DFT results

When Cr(CO2)(C2O4) [Cmcm, no. 63] is calculated with r2SCAN+U+rVV10, the E_f is -1.30 eV/atom.
When FeCo7Rh2 [P-1, no. 2] is calculated with DFT-r2SCAN, the E_f is 0.00 eV/atom.
We ran vdW-DF2 on CuIn2AsSe2 [I-4m2] and found that its E_f is -0.37 eV/atom.
We ran DFT-r2SCAN on CaTaO3 [Imma, no. 74] and found that its E_f is -3.06 eV/atom.
We ran PET-OMAD-S (machine-learned potential) on ordered LaRuSi0.75Ge0.25 [I4mm, no. 107] and found that its E_f is -0.82 eV/atom.
We ran r2SCAN+U on CdNiPtO4 [P4122, no. 91] and found that its E_f is -1.10 eV/atom.
We ran DFT-r2SCAN on Cu15Al4Sn [P4/mmm, no. 123] and found that its E_f is -0.13 eV/atom.
When NaLi4Cu3F12 [Im-3, no. 204] is calculated with DFT-r2SCAN, the E_f is -2.45 eV/atom.
We ran DFT-HSE06 on Mg2CoPN4 [I-42m] (remark: doubtful: it includes the strain energy of another functional's geometry) and found that its E_f is -0.61 eV/atom.
When MnSi2 [P6422] is calculated with PET-OMat-S (machine-learned potential), the E_f is -0.29 eV/atom.
When AgCuZnSnTe4 [I-4, no. 82] is calculated with DFT-r2SCAN, the E_f is -0.26 eV/atom.
We ran DFT-r2SCAN on Sr7BeTa32O88 [P1, no. 1] and found that its E_f is -3.19 eV/atom.
We ran r2SCAN+rVV10 on ThOBr [P4/nmm, no. 129] and found that its E_f is -2.77 eV/atom.
As measured, Pt2Al3 (P-3m1) has a formation enthalpy of -475 kJ/mol, or -0.9846 eV/atom (quoted from the de Boer and Pretorius compilations). When Pt2Al3 [P-3m1] is calculated with PET-OMat (a learned potential that was trained on PBE), at its own relaxed structure and not DFT's, the E_f is -1.00 eV/atom.
When BaLaZn2Si2 [P-3m1] is calculated with AM05, the E_f is -0.53 eV/atom.
When BaSrSe4Te2 [P21] (2 + 2 superlattice) is calculated with WC (remark: doubtful: it includes the strain energy of another functional's geometry), the E_f is -1.04 eV/atom.